DFT results

Compound  Space group  Case  Functional  Remark  Result  measured
Sr2Ca3Rh2  C2/m  -  r²SCAN  -  second-order elastic constant C44 24.1 GPa; second-order elastic constant C55 15.1 GPa; second-order elastic constant C66 21.1 GPa; second-order elastic constant C15 -0.8 GPa; second-order elastic constant C25 -0.4 GPa; second-order elastic constant C35 5.3 GPa  -
orthorhombic PbS3  Aea2, #41  -  r²SCAN+rVV10  -  total magnetic moment per atom 0.00 μB per atom  -
monoclinic Au2NiZn2  C2/m, #12  -  r²SCAN  -  average interband contribution to Im(ε) in the 800–2500 nm range 21  -
V3.833Nb1.167Se4  I4/m, #87  randomly mixed alloy  r²SCAN  -  mean separation between nearest-neighbor niobium atoms 2.75 Å; average Nb–V bond length 2.75 Å; average Nb–Se bond length 2.70 Å; mean separation between nearest-neighbor vanadium atoms 2.78 Å; average V–Se bond length 2.63 Å  -
non-crystalline Ta0.57Bi0.43O2.07  -  -  r²SCAN+rVV10  a learned potential made the glass  harmonic specific heat at 100 K 0.128 J/(g K); harmonic specific heat at 150 K 0.177 J/(g K); harmonic specific heat at 200 K 0.214 J/(g K); harmonic specific heat at 250 K 0.242 J/(g K); harmonic specific heat at room temperature 0.262 J/(g K); harmonic specific heat at 400 K 0.289 J/(g K)  -
rhombohedral AlAu4In2Sr  R-3m, #166  -  r²SCAN  -  bare intraband plasma frequency ħω_p 5.59 eV; lowest principal unscreened plasma frequency 2.67 eV; lowest-energy plasmon 10.94 eV; −Re(ε)/Im(ε) at a wavelength of 633 nm 0.48; solar energy absorption of an opaque layer 29 %; luminous transmittance of a 10 nm thick film 18 %  -
fluorite-type cobalt disilicide  -  -  revTPSS  -  atomic volume 12.4 A^3/atom  volume 12.87 Å³/atom (diffraction)
trigonal Ag2CoInPd  P3m1, #156  +2.4% biaxial strain in the (0001) plane  PBEsol  -  minimum optical phonon frequency ω_min at the Γ point (imaginary modes negative) 82.42 cm^-1  -
rhombohedral Bi2SrTe4  R-3m, #166  temperature: 600, bands: hse06, carriers: electrons, doping: 19  AMSET without the carriers' screening of phonons (r²SCAN's bands fitted to HSE06's, without spin-orbit coupling)  -  AMSET-calculated electron mobility μ_e at 600 K 59 cm²/Vs; μ_e (AMSET, 600 K, second-best axis) 78 cm²/Vs; relative contribution of polar optical phonons to electron scattering in the pure crystal at 600 K 96 %; polar optical phonon scattering rate of electrons in the pure crystal at 600 K 116.8 per ps; AMSET-calculated mobility at 600 K for an electron concentration of 10¹⁹ cm⁻³ 50 cm²/Vs; electron conductivity σ_n at 600 K (10¹⁹ electrons/cm³, AMSET) 80 S/cm  -
Np2Rh2In  P4/mbm  -  r²SCAN  -  atomic volume 21.4 A^3/atom  -
orthorhombic Au6La5Sr  Cmmm, #65  -  r²SCAN  -  interband part of Im ε(ω) at a photon energy of 0.5 eV 50; interband part of Im ε(ω) at a photon energy of 0.75 eV 30; interband part of Im ε(ω) at a photon energy of 1 eV 24; interband part of Im ε(ω) at a photon energy of 1.25 eV 16; interband part of Im ε(ω) at a photon energy of 1.5 eV 13; interband part of Im ε(ω) at a photon energy of 2 eV 15  -
monoclinic IrNbO6Sr2  C2/m, #12  -  r²SCAN  -  atomic volume 12.6 A^3/atom  -
rhombohedral BaSnO3 (barium stannate)  R-3, #148  at 5 GPa  mBEEF  -  atomic volume 15.6 A^3/atom  BaSnO3 (Pm-3m) at ambient pressure: volume 13.87 Å³/atom (diffraction)
triclinic CaCrO7P2  P-1, #2  -  r²SCAN+U  -  lattice vibrational free energy at 50 K 90 meV/atom; lattice vibrational free energy at 100 K 89 meV/atom; lattice vibrational free energy at 200 K 81 meV/atom; lattice vibrational free energy at 298 K 67 meV/atom; lattice vibrational free energy at 600 K -8 meV/atom; lattice vibrational free energy at 1000 K -158 meV/atom  -
tetragonal BiIn3Te2  I4/mmm, #139  -  r²SCAN+rVV10  -  shear modulus 23.0 GPa; elastic modulus 59.6 GPa; Poisson coefficient 0.30; density ρ 7.51 g/cm3; bulk modulus under hydrostatic loading 49.4 GPa; universal anisotropy index A^U 1.1  -
cubic Cu4PdU  F-43m, #216  -  r²SCAN  -  total magnetic moment per atom 0.00 μB per atom  -
CH3EuO7S  P43  -  r²SCAN+rVV10  -  second-order elastic constant C16 3.5 GPa  -
NaCa2LaSe4  P2/m  -  r²SCAN+rVV10  -  ΔE_hull 21 meV/atom; cohesive energy 4.73 eV per atom; density ρ 4.33 g/cm3  -
rhombohedral Ag2Li2P2Sr  R-3m, #166  -  PBEsol  without LO-TO splitting  highest phonon wavenumber at q = 0 (without LO–TO splitting) 411 cm^-1  -
monoclinic Ba4Co6F19  C2, #5  -  r²SCAN+U  -  second-order elastic constant C11 109 GPa; second-order elastic constant C12 46.5 GPa; second-order elastic constant C13 49.8 GPa; second-order elastic constant C22 90.6 GPa; second-order elastic constant C23 45.4 GPa; second-order elastic constant C33 112 GPa  -
triclinic C8H18MnN16O6  P-1, #2  -  r²SCAN+rVV10  -  net magnetization 0.13 T  -
tetragonal Se5Sn4  I4/m, #87  -  HSE06  -  calculated bandgap energy 0.00 eV  -
Pnma SnSe(100) on P63/mmc SrIn2P2(10-10)  -  -  r²SCAN+rVV10 with HSE06 band edges  -  VBO (film − the substrate) -1.27 eV; CBO (film − the substrate) -1.29 eV  -
SnSbSe3  R3m  -  r²SCAN+rVV10  -  shear modulus 12.0 GPa; elastic modulus 32.8 GPa; Poisson coefficient 0.36; density ρ 6.01 g/cm3; bulk modulus under hydrostatic loading 36.3 GPa; universal anisotropy index A^U 1.7  -
ThNI  P4/nmm  Nd on Th's site  r²SCAN+rVV10 with HSE06 band edges  4f levels left out  (3+/-) thermodynamic transition level above the valence band edge 0.71 eV; (3+/-) thermodynamic transition level below the conduction band edge 3.00 eV  -
Na2Li2PaSe4  C2/m  -  HSE06  -  calculated direct band gap 2.26 eV  -
orthorhombic Ba3Cu2In9  Immm, #71  -  r²SCAN  -  density of states at the Fermi level 0.39 per eV per atom  -
rhombohedral Ca5Mg2  R-3m, #166  -  r²SCAN  -  volume-normalized absorption cross section of a small nanosphere in water (400–700 nm) 60 μm²/μm³; volume-normalized absorption cross section of a small nanosphere in water (700–1350 nm) 4.9 μm²/μm³  -
Ba2OsOF6  Cc  -  r²SCAN  -  energy offset ΔE to the next same-spin valence band 0.01 eV  -
monoclinic Ag2La8Rh  C2/m, #12  -  r²SCAN  -  bare intraband plasma frequency ħω_p 2.43 eV; lowest principal unscreened plasma frequency 2.11 eV; lowest-energy plasmon 10.50 eV; −Re(ε)/Im(ε) at a wavelength of 633 nm 0.56; solar energy absorption of an opaque layer 35 %; luminous transmittance of a 10 nm thick film 28 %  -
rhombohedral AlCuMo3Nb3  R3, #146  -  PBEsol  -  minimum optical phonon frequency ω_min at the Γ point (imaginary modes negative) 91.15 cm^-1  -
hexagonal B3Ir3Sc  P63/m, #176  -  r²SCAN  -  plasma energy ħω_p 4.08 eV; square root of the mean-square Fermi velocity 4.80 ×10⁵ m/s; interconnect figure of merit ρλ 14.9 ×10⁻¹⁶ Ω m²; lowest Drude plasma frequency 2.04 eV; maximum plasma energy ħω_p 6.44 eV; best-axis ρλ 6.10 ×10⁻¹⁶ Ω m²  -